RPBE gives Be3MgSiC3 in #11 (compare: mixture) a volume calculated with the RPBE functional of 8.76 Å^3/atom and an E_form (GGA-RPBE) of -0.077 eV/atom. RPBE gives γ''-Ni3Nb (compare: structure) a volume calculated with the RPBE functional of 12.69 Å^3/atom and an E_form (GGA-RPBE) of -0.293 eV/atom. In the lab, it shows a volume of 12.14 Å³/atom (diffraction). In the lab, Ni3Nb (δ) shows a formation enthalpy of -130 kJ/mol. RPBE gives ordered Rb0.5K0.5Sn2 in #8 (compare: mixture) a volume calculated with the RPBE functional of 38.92 Å^3/atom and an E_form (GGA-RPBE) of -0.166 eV/atom. RPBE predicts that zirconium osmium phosphide (ZrOsP) in #189 (compare: mixture) has a volume calculated with the RPBE functional of 15.70 Å^3/atom and an E_form (GGA-RPBE) of -0.896 eV/atom. RPBE predicts that Li4Pd in I4/m (compare: elements) has a volume calculated with the RPBE functional of 16.26 Å^3/atom and an E_form (GGA-RPBE) of -0.246 eV/atom. RPBE gives yttrium palladium arsenide (YPdAs) in #189 (compare: mixture) a volume calculated with the RPBE functional of 20.05 Å^3/atom and an E_form (GGA-RPBE) of -1.140 eV/atom.